Computed values

| crystal | space group | system | observed | theory | remark | result |
|---|---|---|---|---|---|---|
| sodium cadmium oxide Na<sub>14</sub>Cd<sub>2</sub>O<sub>9</sub> | P-3 | temp. 300 K | - | r²SCAN | - | phonon frequency at which cumulative κ<sub>lat</sub> reaches 50% of the total 46 cm-1; phonon frequency at which cumulative κ<sub>lat</sub> reaches 90% of the total 110 cm-1 |
| RbCmO2 | R-3m | - | - | r²SCAN | - | electric field gradient V<sub>zz</sub> at Rb -10.3 ×10²¹ V/m²; electric field gradient asymmetry η at the rubidium nucleus 0.01; Rb quadrupolar coupling magnitude 33.3 MHz; highest ν<sub>NQR</sub>(Rb) 16.7 MHz; electric field gradient V<sub>zz</sub> at O 0.103 ×10²¹ V/m²; electric field gradient asymmetry η at the oxygen nucleus 0.12 |
| rhenium vanadium boride ReVB<sub>2</sub> | Amm2 | - | - | HSE | - | lowest optical-branch frequency at the BZ center (negative for an imaginary mode) 238.7 cm-1 |
| cesium mercury manganese chloride Cs<sub>2</sub>HgMnCl<sub>6</sub> | I4/mmm | - | - | HSE | - | maximum local moment m<sub>max</sub> 4.45 Bohr magnetons; J<sub>s</sub> 0.00 T; energy advantage of parallel spin alignment over the best alternative arrangement -10 meV per magnetic atom |
| gold scandium sulfide AuScS<sub>2</sub> | R-3m | temp. 600 K | - | r²SCAN | - | a-axis lattice thermal conductivity 3.1 W/(m·K); b-axis lattice thermal conductivity 3.1 W/(m·K); κ<sub>L</sub> along c 4.3 W/(m·K) |
| FrCo(SO<sub>4</sub>)<sub>2</sub> | P-1 | - | - | HSE | - | max abs(m) in Co atomic spheres 3.14 Bohr magnetons; max abs(m) in O atomic spheres 0.10 Bohr magnetons |
| silver gallium sulfide AgGaS<sub>2</sub> | Pna2<sub>1</sub> | silver-site vacancy | - | HSE | - | (0/-) CTL above the VBM 0.12 eV; (0/-) CTL below the CBM 2.26 eV |
| bismuthinite (Bi<sub>2</sub>S<sub>3</sub>) | - | +1.5% biaxial (100) strain at constant perpendicular cell length | unstrained Bi2S3 (orthorhombic, Pnma): band gap = 1.3 eV | HSE06+D3(BJ) | - | theoretical VBM–CBM gap 1.9 eV |
| SbSeBr | P3m1 | P3m1 order with 25% unlike pairs | - | HSE06+D3(BJ) | doubtful: it includes the strain energy of another functional's geometry | energy relative to the P63mc ordering 174.2 meV/atom |
| CdO | Fm-3m | - | volume = 12.95 Å³/atom (diffraction) | SevenNet-0 (machine-learned potential) | - | atomic volume 14 Å3/atom |
| InHf<sub>2</sub>(PO<sub>4</sub>)<sub>3</sub> | R-3c | - | - | r²SCAN | - | distance to the convex hull 0.0 meV/atom; cohesive energy per atom 6.14 eV atom⁻¹; density 4.75 g/cm³; DFT+SOC formation energy -2.835 eV atom⁻¹ |
| HgGa4P4Se | R3m | - | - | r²SCAN | - | P 3p-band center vs. VBM (occupied states) -3.43 eV; Se 4p electron count per atom (filled states) 4.9; Se 4p-band center vs. VBM (occupied states) -2.69 eV |
| bismuth niobium fluoride BiNbF<sub>10</sub> | P-1 | - | - | r²SCAN+rVV10 shifted to the HSE06 gap | - | refractive index at 589 nm in a direction 23° from the b axis 1.58; RI at 589 nm (vibration direction 4° from a) 1.61; refractive index at 589 nm at 25° to the c axis 1.65 |
| scandium tantalum nitride Sc<sub>5</sub>TaN<sub>6</sub> | C2/m | - | - | r²SCAN | - | 44 component of the elastic stiffness tensor in Voigt notation 183 GPa; 55 component of the elastic stiffness tensor in Voigt notation 183 GPa; 66 component of the elastic stiffness tensor in Voigt notation 182 GPa; 15 component of the elastic stiffness tensor in Voigt notation -1.5 GPa; 25 component of the elastic stiffness tensor in Voigt notation 2.9 GPa; 35 component of the elastic stiffness tensor in Voigt notation -0.3 GPa |
| magnesium mercury sulfide MgHg<sub>3</sub>S<sub>4</sub> | P-43m | sulfur-site vacancy | - | r²SCAN+rVV10 with HSE06 band edges | - | (2+/0) CTL above the VBM 0.92 eV; (2+/0) CTL below the CBM 0.44 eV |
| C<sub>14</sub>H<sub>10</sub>CuI<sub>2</sub>O<sub>5</sub> | P-1 | - | - | r²SCAN+rVV10 | - | E<sub>form</sub> -0.3 eV atom⁻¹ |